Computed values

Compound	Space group	Method	Worst-case Pourbaix instability ΔG_pbx normalised per nitrogen atom (pH = 1, E = −0.5 to 0 V) [eV]
Ti4CN3	R-3m	derived from a Pourbaix diagram (r²SCAN, with tabulated energies of ions and oxides)	3.472